[r²SCAN] C36 NbZn2 [P63/mmc]: absorptive part of the interband relative permittivity at 3 eV = 15, absorptive part of the interband relative permittivity at 5 eV = 6.7
[r²SCAN] IrO2 [Pa-3] (remark: without LO-TO splitting): highest optical phonon frequency at Γ = 686 cm^-1 [expt.: IrO2 (rutile, P42/mnm): highest zone-centre phonon = 752 cm⁻¹ (Raman scattering)]
[r²SCAN with HSE06 band edges] triclinic hafnium titanate [#2], Hf(i) (remark: further charges may be stable): charge-state transition level (4+/3+) under the CBM = 1.60 eV
[r²SCAN with spin–orbit coupling] Ba2LaZn2TaO8 [P4/mmm], electrons (remark: The undoped crystal's own electrons and holes change the coefficient by 10 μV/K or more up to 10¹⁸ per cm³ at 300 K, up to 10¹⁹ at 600 K and up to 10²⁰ at 900 K, and the second set's often at heavier doping and lower temperature too. Those values hang on the gap, and on giving electrons and holes the same relaxation time. r2SCAN usually makes a gap too narrow. HSE06 gives these bands a gap of 1.27 eV): Seebeck coefficient at 900 K and a carrier concentration of 1e+18 cm⁻³ = -47 μV K⁻¹, Seebeck coefficient at 900 K and a carrier concentration of 1e+19 cm⁻³ = -83 μV K⁻¹, Seebeck coefficient at 900 K and a carrier concentration of 1e+20 cm⁻³ = -143 μV K⁻¹
[r²SCAN] zircon thorium orthogermanate: energy above the ground-state hull = 0.0 meV/atom, E_coh = 6.55 eV atom⁻¹, density ρ = 7.09 g cm⁻³, E_form (SOC) = -3.016 eV atom⁻¹ [expt.: density = 7.16 g/cm³ (zircon (β), X-ray density)]
[r²SCAN] SmRhIn2 [Cmcm]: In 5p orbital occupancy per atom = 2.1, normalized first moment of the occupied In 5p projected density of states about E_F = -2.87 eV
[HSE06] monoclinic Ga4Al3In3P4Sb6 [#8]: shortest Ga–neighbor distance in the first coordination shell = 2.369 Å, longest Ga bond length in the first coordination shell = 2.634 Å
[r²SCAN] trigonal Ca10(AsO4)6Se [#147], at 300 K: third-order anharmonic force in classically sampled thermal configurations as a percent of the harmonic force = 15, 4ph percentage of the scattering rate of heat-carrying modes = 18, Wigner coherence term as a percentage of total κ_L = 45
[r²SCAN+rVV10] MgInGaSe4 [I-4]: EFG V_zz (Mg) = 0.43 ×10²¹ V/m², Mg quadrupolar asymmetry parameter η_Q = 0.00, Mg NQCC (absolute value) = 2.05 MHz, max. NQR freq. (Mg) = 0.614 MHz, EFG V_zz (In) = 0.45 ×10²¹ V/m², In quadrupolar asymmetry parameter η_Q = 0.00
[r²SCAN] LaNiSb [F-43m], (111) surface, ending in La over Ni, from the bulk band edges: surface ionisation energy = 2.58 eV
[r²SCAN] orthorhombic dimagnesium titanate [#55]: frequency of the most intense IR-active phonon = 33 cm^-1, highest infrared intensity among the vibrational modes = 1772 km/mol, total IR intensity = 7597 km/mol, frequency of the highest polar LO mode = 763 cm^-1
[GGA-PBEsol] trigonal Ga3NAs2 [#156] (remark: without LO-TO splitting): highest optical phonon frequency at Γ = 566 cm^-1
[r²SCAN] tetragonal Cu2MnHfS4 [#121]: average Bader charge of Cu = 0.55 e, average Bader charge of Mn = 1.22 e, average Bader charge of Hf = 2.11 e, average Bader charge of S = -1.11 e
[r²SCAN] tetragonal Y2Be2SiO7 [#113], at 300 K: ω at 50% κ_ph accumulation = 73 cm^-1, ω at 90% κ_ph accumulation = 218 cm^-1
[r²SCAN+D3] yellow-phase caesium lead triiodide: heat of formation = -1.20 eV atom⁻¹ [expt.: formation enthalpy = -538.9 kJ/mol (solution calorimetry in DMSO)]
[r²SCAN+rVV10 with dielectric-dependent hybrid r²SCAN band edges] I-42d CuAlSe2(110) on P-4m2 Ga2AsP(100) [zincblende (110)] (remark: not checked against measurements): VBM of the film relative to the substrate = -0.46 eV, CBM of the film relative to the substrate = 0.26 eV
[r²SCAN+U, scaled to measurement] orthorhombic SrCa(SO4)2 [#38]: Mn²⁺ luminescence energy from r2SCAN+U = 2.42 eV
[r²SCAN] Sc2Pt contact to 6H-SiC(0001): interface energy E_int = 1.25 J/m^2
[HSE06+BSE] tetragonal CClN [#107], at 3 GPa: binding energy E_bind of the lowest momentum-direct exciton = 2.458 eV, first bright exciton energy E_X = 4.971 eV, n(589 nm) with excitonic effects = 1.788
[r²SCAN+U] orthorhombic manganese(III) oxide hydroxide [#62], at 600 K: lattice thermal conductivity along the a axis = 3.6 W m⁻¹ K⁻¹, b-direction phonon thermal conductivity k_ph = 21 W m⁻¹ K⁻¹, lattice thermal conductivity κ_l in the c direction = 5.5 W m⁻¹ K⁻¹
[GGA-PBEsol] orthorhombic IrCo3 [#44], +1.6% biaxial strain in the (001) plane: longest Co bond length in the first coordination shell = 2.614 Å, perpendicular strain ε_⊥ along the (001) normal = -1.118 %
[r²SCAN-L] cubic Co8Fe4Si3Ge [#221]: heat of formation = -0.29 eV atom⁻¹
[r²SCAN] Ca2Ag12Al5 [R-3m]: DOS(E_F) = 0.26 per eV per atom
[r²SCAN] GdZnSn2 [P4/nmm]: centroid of the Gd-projected phonon DOS = 100 cm^-1, centroid of the Zn-projected phonon DOS = 117 cm^-1, centroid of the Sn-projected phonon DOS = 101 cm^-1